First-principles data

monoclinic Ca3Dy2UN6 in C2/m, #12; HSE06 hybrid DFT (remark: 4f levels left out); calculated band gap 2.7 eV
tetragonal BeZn4Se5 in I-4, #82; HISS; calculated band gap 3.3 eV
orthorhombic CsKAuP in Ama2, #40, lattice fixed to that of RbKAuP; DFT (PBEsol); calculated band gap 1.0 eV
rock-salt yttrium nitride in Fm-3m, #225, -1% isotropic strain within the (111) plane; RS-DDH; calculated band gap 0.8 eV [experimental value: unstrained YN (Fm-3m): band gap = 1.5 eV]
rhombohedral MgPb3S3Se in R3m, #160; HSE06 hybrid DFT; calculated band gap 0.7 eV
ScSb3S6 in Pmn21; r2SCAN+rVV10; calculated band gap 1.4 eV
NiSeO4 in Cmcm; HSE06 hybrid DFT; calculated band gap 4.5 eV
wurtzite indium phosphide in P63mc, #186, +1.5% [11-20]/[0001] shear strain; DFT (PBEsol); calculated band gap 0.6 eV [experimental value: InP (P63mc): band gap = 1.42 eV (nanostructure, 300 K, photoluminescence)]
trigonal LaHfNbO6 in P-31c, #163; DD-RSH-CAM; calculated band gap 6.7 eV
monoclinic Tm4N2S3 in C2/m, #12; HSE06 hybrid DFT (remark: 4f levels left out); calculated band gap 2.4 eV
cubic MgCd3Se4 in P-43m, #215; HSE06 hybrid DFT; calculated band gap 2.0 eV
SnO2 in Fd-3m, (001) surface, 9.0 Å film; r2SCAN meta-GGA; calculated band gap 1.6 eV [experimental value: bulk SnO2 (tetragonal, P42/mnm): band gap = 3.54 eV (300 K)]
monoclinic K2Ce2PuSe6 in C2/m, #12; HSE06 hybrid DFT; calculated band gap 1.3 eV
rhombohedral RbNa2UCl6 in R3, #146; HSE06 hybrid DFT; calculated band gap 3.2 eV
Li4NiTaO6 in C2; HSE06 hybrid DFT; calculated band gap 2.2 eV
trigonal CaInPuCl6 in P-31c, #163; HSE06 hybrid DFT; calculated band gap 3.2 eV
monoclinic Sr4CdHgAs4 in Cm, #8, +0.5% isotropic strain within the (001) plane; optB88-vdW; calculated band gap 0.2 eV
trigonal WMo3Se4Te4 in P3m1, #156, +1.12% [1-100]/[11-20] shear strain; revPBE0+SOC; calculated band gap 1.1 eV
Gd0.25Y0.75VO4 in I41/amd, #141, randomly mixed alloy; HSE06 hybrid DFT; calculated band gap 4.5 eV
Cs3Cl2Br in P-3m1; GW (G₀W₀@PBE); calculated band gap 7.2 eV
hexagonal Ta2Nb3N5 in P-6m2, #187; HSE06 hybrid DFT; calculated band gap 0.0 eV
monoclinic HfZr2TiO8 in Pm, #6; HSE06 hybrid DFT; calculated band gap 5.0 eV
YbCu3Fe4O12 in Im-3; HSE06 hybrid DFT; calculated band gap 2.0 eV
monoclinic Li4CrAsO6 in C2, #5; HSE06 hybrid DFT; calculated band gap 4.9 eV
trigonal CoCuSn2 in P-3m1, #164; rVV10; calculated band gap 0.0 eV
monoclinic K2PuSnTe4 in P2/m, #10; HSE06 hybrid DFT; calculated band gap 0.0 eV
ullmannite-type IrSbSe; HSE06 hybrid DFT; calculated band gap 1.9 eV
trigonal TbMgInCl6 in P-31c, #163; r2SCAN+rVV10 (remark: 4f levels left out); calculated band gap 3.9 eV
YCuZn in Pnma; r2SCAN meta-GGA; calculated band gap 0.0 eV
rhombohedral Cd4HgSTe4(11-20) surface in R3m, #160, film thickness 4.5 Å; HSE06 hybrid DFT; calculated band gap 2.6 eV
tetragonal Sr4MnP4 in P42/nmc, #137; HSE06 hybrid DFT; calculated band gap 0.0 eV
monoclinic Tl3AsCl6 in P21/c, #14; r2SCAN+rVV10; calculated band gap 2.4 eV